{"compound": "trigonal potassium thulium niobium oxide (K3TmNb2O8)", "space_group": "P-3m1", "method": "r2SCAN meta-GGA", "hole eff. mass (ab plane) [m0]": 3.7, "hole eff. mass (c direction) [m0]": 4.4}
{"compound": "Ruddlesden-Popper strontium orthotitanate", "method": "revPBE", "volume per atom [Å^3/atom]": 14, "experiment": "volume = 13.58 Å³/atom (diffraction)"}
{"compound": "monoclinic ordered In0.125Al0.875N", "space_group": "Cm", "method": "r2SCAN meta-GGA", "temperature coefficient of the conduction band edge at 300 K (fixed lattice) [meV/K]": -0.20, "fixed-lattice zero-point renormalisation of the conduction band edge [meV]": -142, "fixed-lattice ΔE_CBM(300 K) [meV]": -169}
{"compound": "In(101) on a B-type pentoxide-structured Ta2O5(100) substrate", "method": "r²SCAN+rVV10 with HSE06 band edges", "ΦBn [eV]": 0.40}
{"compound": "triclinic Ca(AsF6)F", "space_group": "P-1", "method": "r2SCAN meta-GGA", "ε_inf": 2.10, "ionic dielectric constant": 3.76, "index of refraction (n)": 1.45, "birefringence": 0.017, "sub-bandgap reflectance": 0.034, "high-frequency polarizability α∞ [Å³ per formula unit]": 7.25}
{"compound": "crystalline Ni3Pt on amorphous ZrO2 with 4.5 O/nm² between them", "method": "r²SCAN with HSE06 band edges", "remark": "a learned potential made the glass; doubtful", "ΦBp [eV]": 2.33}
{"compound": "monoclinic SFMO", "space_group": "C2/m", "method": "r²SCAN+U", "intensity reflection coefficient at 450 nm [%]": 19, "intensity reflection coefficient at 550 nm [%]": 14, "intensity reflection coefficient at 633 nm [%]": 10, "intensity reflection coefficient at 650 nm [%]": 10}
{"compound": "tetragonal neptunium carbide (NpC6)", "space_group": "P4/mmm", "method": "PBEsol+SOC", "remark": "not the ground state", "density of states N(E) averaged over approximately EF ± 0.4 eV [states/eV per atom]": 0.808, "largest on-site spin moment [μ_B]": 3.183, "largest absolute orbital contribution to an atom's magnetic moment [μ_B]": 2.566}
{"compound": "Heusler LiNi2Ge", "space_group": "Fm-3m", "system": "(210) surface, no spin", "method": "r2SCAN meta-GGA", "workfunction [eV]": 3.9}
{"compound": "tetragonal Si3GeSn2", "space_group": "I-4m2", "system": "+3% biaxial strain in the (001) plane", "method": "PET-OMat-S (machine-learned potential)", "average lattice thermal conductivity at 300 K [W/m·K]": 40.16, "basal-plane (⊥ c) lattice thermal conductivity at T = 300 K [W/m·K]": 46.03, "average lattice thermal conductivity of the isotopically pure crystal at 300 K [W/m·K]": 50.04}
{"compound": "magnesium oxide", "system": "niobium dopant on a magnesium site, 12.5% Nb", "method": "HSE06 hybrid DFT", "remark": "doubtful", "largest on-site spin moment [μ_B]": 1.688}
{"compound": "tetragonal cerium tungsten carbide (Ce2WC2)", "space_group": "P42/mnm", "method": "r2SCAN meta-GGA", "theoretical electronic band gap Eg with SOC included [eV]": 0.00}
{"compound": "monoclinic calcium iron fluoride (CaFeF5)", "space_group": "C2/c", "method": "r²SCAN+U", "elastic stiffness C44 [GPa]": 36.1, "elastic stiffness C55 [GPa]": 59.7, "elastic stiffness C66 [GPa]": 17.9, "elastic stiffness C15 [GPa]": 57.8, "elastic stiffness C25 [GPa]": -19.2, "elastic stiffness C35 [GPa]": -22.6}
{"compound": "rhombohedral tantalum niobium vanadium telluride (TaNb2VTe8)", "space_group": "R3m", "method": "r²SCAN+rVV10", "remark": "the magnetic order is undecided", "largest site-resolved magnetic moment [μ_B]": 1.33, "net magnetization [T]": 0.13, "magnitude of the spin polarisation P at the Fermi energy [%]": 12, "E(lowest non-FM order) − E(FM) [meV per magnetic atom]": 0.0}
{"compound": "trigonal titanium tin platinum sulfide (TiSnPtS6)", "space_group": "P3m1", "method": "HSE06+D3(BJ)", "theoretical band gap [eV]": 0.8}
{"compound": "orthorhombic cesium lithium americium oxide (CsLiAmO3)", "space_group": "Cmcm", "method": "r2SCAN meta-GGA", "on-site magnetic moment m_Am [μ_B]": 4.77}
{"compound": "AlWO4", "space_group": "C2/m", "system": "holes", "method": "r²SCAN+U with spin–orbit coupling", "remark": "The holes are so heavy that they may hop rather than move in bands, which the calculation assumes", "Seebeck coefficient at 900 K and a carrier concentration of 1e+18 cm⁻³ [uV/K]": 839, "Seebeck coefficient at 900 K and a carrier concentration of 1e+19 cm⁻³ [uV/K]": 641, "Seebeck coefficient at 900 K and a carrier concentration of 1e+20 cm⁻³ [uV/K]": 442, "Seebeck coefficient at 900 K and a carrier concentration of 1e+21 cm⁻³ [uV/K]": 239}
{"compound": "Nd2Co3Ge5", "space_group": "Ibam", "method": "r2SCAN meta-GGA", "remark": "4f moments left out", "logarithmic volume derivative of the magnetic moment": 2.21, "bulk modulus [GPa]": 116}
{"compound": "orthorhombic cobalt digermanide", "space_group": "Cmce", "system": "-1.5% biaxial strain in the (001) plane", "method": "r2SCAN meta-GGA", "lattice parameter a [Å]": 10.63, "unit-cell parameter b [Å]": 5.519, "cell length c [Å]": 5.662, "mass density [g cm⁻³]": 8.166, "⟨dNN⟩ [Å]": 2.428, "distance from germanium to the closest atom in its first coordination shell [Å]": 2.423, "experiment": "unstrained CoGe2 (face-centered orthorhombic): density = 7.5 g/cm³"}
{"compound": "orthorhombic C6H4Cu2N2S2", "space_group": "Ama2", "method": "r2SCAN meta-GGA", "powder SHG coefficient [pm/V]": 9.42, "d_max for E(2ω) ∥ E(ω) [pm/V]": 16.2, "Miller δ [pm/V]": 0.236}
{"compound": "orthorhombic zirconium titanium nitride (ZrTi2N)", "space_group": "Cmmm", "method": "r²SCAN, quasi-harmonic to first order", "direction-averaged linear expansion coefficient αL(300 K) computed with the r2SCAN functional [ppm/K]": 5.9, "r2SCAN average linear TEC in the range 300–1000 K [ppm/K]": 6.8, "average Grüneisen parameter at 300 K (r2SCAN)": 1.13, "constant-volume thermal pressure coefficient at 300 K from the r2SCAN functional [MPa/K]": 2.57}
{"compound": "tetragonal Mg-Cu-Zn compound Mg5CuZn4", "space_group": "P4/mmm", "method": "r2SCAN meta-GGA", "avg. Bader vol. (Mg) [Å³]": 6.3, "avg. Bader vol. (Cu) [Å³]": 26.0, "avg. Bader vol. (Zn) [Å³]": 27.9}
{"compound": "cubic Ti-Ni-Cu-Al compound TiNiCuAl", "space_group": "F-43m", "method": "DFT (PBEsol)", "formation energy per atom [eV/atom]": -0.5}
{"compound": "orthorhombic BaTeF6", "space_group": "Fdd2", "method": "r2SCAN meta-GGA", "one-dimensional r.m.s. amplitude of vibration of barium atoms at 298 K [Å]": 0.108, "one-dimensional r.m.s. amplitude of vibration of tellurium atoms at 298 K [Å]": 0.115, "one-dimensional r.m.s. amplitude of vibration of fluorine atoms at 298 K [Å]": 0.178}